First-principles data

According to r²SCAN, Fe5B6 [Cmmm] has an elastic shear modulus of 163 GPa and an E-modulus of 399 GPa. According to r²SCAN, orthorhombic Ti₃Mn₂Al₃ [Immm] has an elastic shear modulus of 66.0 GPa, an E-modulus of 162 GPa, a Poisson's ratio of 0.22, a ρ_calc of 4.53 g/cc, a bulk modulus −V(∂P/∂V) of 97.0 GPa and a universal anisotropy factor A_U of 2.0. According to r²SCAN, cubic Ni₃CrS₄ [P4̄3m] has an elastic shear modulus of 23.8 GPa, an E-modulus of 62.9 GPa, a Poisson's ratio of 0.32, a ρ_calc of 4.27 g/cc, a bulk modulus −V(∂P/∂V) of 59.4 GPa and a universal anisotropy factor A_U of 1.5. At the GGA-PBEsol level, orthorhombic Y₅Al₂O₂ [Imma] shows an elastic shear modulus of 33 GPa and an E-modulus of 87 GPa. At the r²SCAN level, β-CoSn₃ shows an elastic shear modulus of 47 GPa and an E-modulus of 110 GPa. Measurements on CoSn3 (phase not stated) find a Young's modulus of 98 GPa. According to r²SCAN, o-Ni₄B₃ has an elastic shear modulus of 119 GPa and an E-modulus of 313 GPa. According to r²SCAN, Sc2HfRh4Zn [R-3m] has an elastic shear modulus of 67.4 GPa, an E-modulus of 178 GPa, a Poisson's ratio of 0.32, a ρ_calc of 9.78 g/cc, a bulk modulus −V(∂P/∂V) of 169 GPa and a universal anisotropy factor A_U of 0.01. According to r²SCAN, tetragonal Sc₄Ru₃Si [P4/mmm] has an elastic shear modulus of 62.6 GPa, an E-modulus of 163 GPa, a Poisson's ratio of 0.30, a ρ_calc of 6.39 g/cc, a bulk modulus −V(∂P/∂V) of 137 GPa and a universal anisotropy factor A_U of 0.03. According to r2SCAN+U, monoclinic Co₂O(PO₄) [C2/c] has an elastic shear modulus of 78.7 GPa, an E-modulus of 202 GPa, a Poisson's ratio of 0.28, a ρ_calc of 4.39 g/cc, a bulk modulus −V(∂P/∂V) of 153 GPa and a universal anisotropy factor A_U of 0.13. At the r²SCAN level, orthorhombic Ti₂Pd₂Au [Cmcm] shows an elastic shear modulus of 57.1 GPa, an E-modulus of 154 GPa, a Poisson's ratio of 0.35, a ρ_calc of 10.6 g/cc, a bulk modulus −V(∂P/∂V) of 167 GPa and a universal anisotropy factor A_U of 0.63. At the r2SCAN+rVV10 level, monoclinic C₁₂H₁₄BiBr₅N₂ [P2₁/c] shows an elastic shear modulus of 4.6 GPa, an E-modulus of 12.7 GPa, a Poisson's ratio of 0.37, a ρ_calc of 2.81 g/cc, a bulk modulus −V(∂P/∂V) of 14.0 GPa and a universal anisotropy factor A_U of 3.8. According to r²SCAN, Hf2TiN3 [Immm] has an elastic shear modulus of 171 GPa, an E-modulus of 422 GPa, a Poisson's ratio of 0.23, a ρ_calc of 11.2 g/cc, a bulk modulus −V(∂P/∂V) of 260 GPa and a universal anisotropy factor A_U of 0.27. At the r²SCAN level, monoclinic RhBe₁₆Sn₁₅As₃₂ [P2] shows an elastic shear modulus of 43 GPa and an E-modulus of 108 GPa. According to r²SCAN, spinel MgFe₂O₄ has an elastic shear modulus of 69 GPa and an E-modulus of 183 GPa. When MgFe2O4 (alloy, Fd-3m) is measured, the shear modulus is 80.1 GPa (ultrasonics at 300 MPa). According to r²SCAN, trigonal BaPdAsO₆ [P312] has an elastic shear modulus of 36.4 GPa, an E-modulus of 98.1 GPa, a Poisson's ratio of 0.35, a ρ_calc of 5.32 g/cc, a bulk modulus −V(∂P/∂V) of 102 GPa and a universal anisotropy factor A_U of 2.1. At the r²SCAN level, hexagonal Zr₄Al₃C₆ [P6₃/mmc] shows an elastic shear modulus of 167 GPa, an E-modulus of 396 GPa, a Poisson's ratio of 0.18, a ρ_calc of 5.36 g/cc, a bulk modulus −V(∂P/∂V) of 208 GPa and a universal anisotropy factor A_U of 0.03. According to r²SCAN, tetragonal Ba₂RhO₃F [P4/nmm] has an elastic shear modulus of 42.9 GPa, an E-modulus of 112 GPa, a Poisson's ratio of 0.31, a ρ_calc of 6.57 g/cc, a bulk modulus −V(∂P/∂V) of 94.2 GPa and a universal anisotropy factor A_U of 0.97. According to r²SCAN, tetragonal Mn₄NiIr [P4/mmm] has an elastic shear modulus of 66 GPa and an E-modulus of 169 GPa. At the r²SCAN level, tetragonal TiGaAl₂ [P4/mmm] shows an elastic shear modulus of 68.3 GPa, an E-modulus of 171 GPa, a Poisson's ratio of 0.25, a ρ_calc of 4.66 g/cc, a bulk modulus −V(∂P/∂V) of 115 GPa and a universal anisotropy factor A_U of 0.11. At the r²SCAN level, monoclinic Mg₂Pd₄Al₃ [C2/m] shows an elastic shear modulus of 44.6 GPa, an E-modulus of 118 GPa, a Poisson's ratio of 0.32, a ρ_calc of 6.60 g/cc, a bulk modulus −V(∂P/∂V) of 107 GPa and a universal anisotropy factor A_U of 1.1. According to r²SCAN, phenacite-type Zn₂GeO₄ has an elastic shear modulus of 29.9 GPa, an E-modulus of 83.0 GPa, a Poisson's ratio of 0.39, a ρ_calc of 4.78 g/cc, a bulk modulus −V(∂P/∂V) of 122 GPa and a universal anisotropy factor A_U of 0.72. Experimentally, it has a density of 4.82 g/cm³ (hexagonal) and a bulk modulus of 117.8 GPa (powder, 295 K, synchrotron X-ray diffraction in a diamond anvil cell). At the r²SCAN level, hexagonal Ca₄Tm₉H₄O₈F₁₅ [P6₃mc] shows an elastic shear modulus of 59 GPa and an E-modulus of 152 GPa. According to r²SCAN, Na8Sn3 [R-3m] has an elastic shear modulus of 12 GPa and an E-modulus of 29 GPa. At the r²SCAN level, rhombohedral BiMg₂InO₆ [R3] shows an elastic shear modulus of 79 GPa and an E-modulus of 200 GPa. At the r²SCAN level, tetragonal Sc₅Mg₄Ti [P4/mmm] shows an elastic shear modulus of 32.0 GPa, an E-modulus of 80.3 GPa, a Poisson's ratio of 0.25, a ρ_calc of 2.69 g/cc, a bulk modulus −V(∂P/∂V) of 54.4 GPa and a universal anisotropy factor A_U of 2.5. According to r2SCAN+rVV10, Ca2In2Se5 [P-3m1] has an elastic shear modulus of 15 GPa and an E-modulus of 39 GPa. According to r²SCAN, Ca2(Se2O5)(SeO3) [P-1] has an elastic shear modulus of 23.4 GPa, an E-modulus of 58.6 GPa, a Poisson's ratio of 0.25, a ρ_calc of 3.78 g/cc, a bulk modulus −V(∂P/∂V) of 36.3 GPa and a universal anisotropy factor A_U of 1.1. At the r²SCAN level, V2Tc8Mn6Ru8AlSi7 [Fm-3m] shows an elastic shear modulus of 145 GPa and an E-modulus of 366 GPa. According to r²SCAN, monoclinic Ca₂CoGa₂ [C2/m] has an elastic shear modulus of 28.8 GPa, an E-modulus of 71.3 GPa, a Poisson's ratio of 0.24, a ρ_calc of 4.25 g/cc, a bulk modulus −V(∂P/∂V) of 42.6 GPa and a universal anisotropy factor A_U of 1.0. At the r²SCAN level, La₄Ga₂O₉ cuspidine shows an elastic shear modulus of 49.2 GPa, an E-modulus of 129 GPa, a Poisson's ratio of 0.31, a ρ_calc of 5.68 g/cc, a bulk modulus −V(∂P/∂V) of 115 GPa and a universal anisotropy factor A_U of 0.07. At the r²SCAN level, monoclinic AuSn [P2₁/m] shows an elastic shear modulus of 19.6 GPa, an E-modulus of 54.3 GPa, a Poisson's ratio of 0.39, a ρ_calc of 11.8 g/cc, a bulk modulus −V(∂P/∂V) of 77.0 GPa and a universal anisotropy factor A_U of 2.3. In experiments on AuSn (P63/mmc), the Young's modulus is 87 GPa (nanoindentation). In experiments on AuSn (hexagonal, P63/mmc), the Poisson's ratio is 0.3 (resonance). In experiments on AuSn (δ, NiAs type, P63/mmc), the density is 11.74 g/cm³. According to r²SCAN, rhombohedral MgGeO₃ [R3̄c] has an elastic shear modulus of 60 GPa and an E-modulus of 152 GPa.